Computed values

With r²SCAN, we obtain for Ba₂IrPtAl₄ in Amm2, #38 a DOS at EF of 0.57 per eV per atom. With r²SCAN, we obtain for Cu₂Au₃Zn₂ in C2/m, #12 an electric field gradient Vzz at Cu of -2.64 ×10²¹ V/m², a copper electric field gradient (EFG) asymmetry parameter of 0.92, a magnitude of e²qQ/h at the Cu site of 14.0 MHz, a highest-frequency Cu NQR line of 7.93 MHz, an electric field gradient Vzz at Zn of 6.56 ×10²¹ V/m² and a zinc electric field gradient (EFG) asymmetry parameter of 0.07. With r2SCAN with HSE06 band edges, we obtain for interstitial Ti in Ti3O3N2 in Cmcm (in equilibrium with the phases into which the crystal would decompose) (remark: further charges may be stable) a defect formation energy at the valence band maximum (q = +4) of -5.75 eV, a defect formation energy at the valence band maximum (q = +3) of -3.90 eV and a defect formation energy at the valence band maximum (q = +2) of -1.84 eV. With PBE0, we obtain for a F substitutional on O (F_O) in alpha-quartz SiO₂ a metastable (+/0) level relative to the valence band maximum of 5.85 eV and a metastable acceptor ionization energy (0/−) of 5.30 eV. Calculations on Ti₃V₂O₉ in C2/c, #15 with Boltzmann equation in r2SCAN+U yield a proportion of κ_lat due to intermode phonon tunnelling at 300 K (Boltzmann transport, r²SCAN+U) of 14.56 % and a mean fractional linewidth ⟨Γ/ω⟩ at T = 300 K from the r2SCAN+U phonon Boltzmann equation of 2.43 %. With BLYP, we obtain for PbVO₃Cl in Pnma, #62 (remark: it relaxed far from the starting structure) a volume of 21 Å^3/atom. Calculations on the (100) surface of InOF in Fddd with r²SCAN yield a surface energy σ of 1.1 J/m². Calculations on Ni₃AuGe₆ in R-3m, #166 with r²SCAN yield a DOS at EF of 0.32 per eV per atom. With HSE, we obtain for a Ti substitutional on Al (Ti_Al) in non-crystalline Al₄₂.₈₆N₁₄.₂₉O₄₂.₈₆ (site average) (remark: this method failed its lab check in oxides; a learned potential made the glass) a (+/0) level relative to the valence band maximum of 2.67 eV, a donor ionization energy (+/0) of 1.90 eV, an acceptor ionization energy (0/−) of 4.46 eV and a (0/−) level's depth below the conduction band minimum of 0.11 eV. With DFT-LDA, we obtain for AgSbS₁₆F₆ in C2/c, #15 (at 0.5 gigapascals) a volume of 19 Å^3/atom. When AgSbS16F6 (C2/c) at ambient pressure is measured, the volume is 21.92 Å³/atom (diffraction). With r²SCAN, we obtain for Zr₄Ir₃Pt in Pm, #6 (remark: metallic, and in good metals electrons carry most of the heat) a B/G of 3.97, a longitudinal elastic wave velocity (vl) of 4.28 km s⁻¹, a transverse sound velocity of 1.86 km s⁻¹, a mean sound velocity vm of 2.10 km s⁻¹, a characteristic Debye temperature Θ of 236 K and a minimum lattice thermal conductivity κ_min of 0.63 W/(m·K). Calculations on Cu₂ZrF₈ in I222, #23 with r2SCAN+U yield a convex hull distance ΔE_hull of 37 meV per atom and a crystallographic density Dx of 4.53 g cm⁻³. Calculations on CsDyZnTe₃ in Cmcm, #63 with HSE yield a formation enthalpy of -1.3 eV per atom. Calculations on MnRhCoAl in P-42m, #111 with HSE (remark: doubtful: it includes the strain energy of another functional's geometry) yield a formation enthalpy of -0.6 eV per atom. Calculations on ε-NbN in P63/mmc with r²SCAN yield a percent change in lattice parameter a per 1% change in volume of 0.45 and a percentage lattice strain Δc/c at 1% volume dilatation of 0.11. Calculations on CoSb₂O₆ in P4₂/mnm, #136 with HSEsol (remark: in its own antiferromagnetic order) yield a magnetic moment of 0.0 μB per atom.